Computed values

HSE06@PBE run on SnRbCsClI5 [Imm2] finished: theoretical smallest direct gap = 1.087 eV
HSE06@PBE run on TaLaBa2O6 [C2/m] finished: theoretical smallest direct gap = 5.473 eV
DFT-PBEsol run on zincblende beryllium selenide [F-43m], under uniaxial strain of +1.2% in the [110] direction finished: theoretical smallest direct gap = 4.187 eV; vs experiment: unstrained BeSe (zincblende, F-43m): smallest direct gap = 5.5 eV (direct gap at zone centre)
HSE06@PBE run on CdHg2Te3 [C2], biaxial ε_∥ = +2.4%, (001) plane finished: theoretical smallest direct gap = 1.269 eV
DFT-HSE06 run on wurtzite aluminum nitride [P6_3mc], under uniaxial strain of +1% in the [11-20] direction finished: theoretical smallest direct gap = 5.463 eV; vs experiment: unstrained AlN (2H, P63mc): band gap = 6.2 eV (300 K)
GLLB-SC run on GaBP2 [P-4m2], at 1.5 GPa finished: theoretical smallest direct gap = 1.069 eV
GW (G₀W₀@PBEsol) run on wurtzite BP [P63mc] finished: theoretical smallest direct gap = 3.589 eV; vs experiment: BP (F-43m): smallest direct gap = 4.25 eV (film, photo- and electroreflectance)
HSE06@PBE run on ZrHfS4 [C2/m], 2D sheet, layer number N = 1 finished: theoretical smallest direct gap = 2.210 eV
DFT-PBEsol run on SnBi2MgO6 [Cm] finished: theoretical smallest direct gap = 2.958 eV
DFT-PBEsol run on antiperovskite Sr3NSb [Pm-3m] finished: theoretical smallest direct gap = 0.177 eV; vs experiment: optical gap = 1.15 eV (at an unstated temperature, by diffuse reflectance, on a powder)
HSEsol run on ScAlN2 [P-4m2], +1.5% biaxial strain in the (100) plane, other dimensions held finished: theoretical smallest direct gap = 4.170 eV
GW (G₀W₀@PBE) run on cubic perovskite lithium barium fluoride, under uniaxial strain of +3% in the [001] direction finished: theoretical smallest direct gap = 9.659 eV; vs experiment: unstrained LiBaF3 (Pm-3m): optical gap = 10.08 eV (single crystal, VUV absorption edge)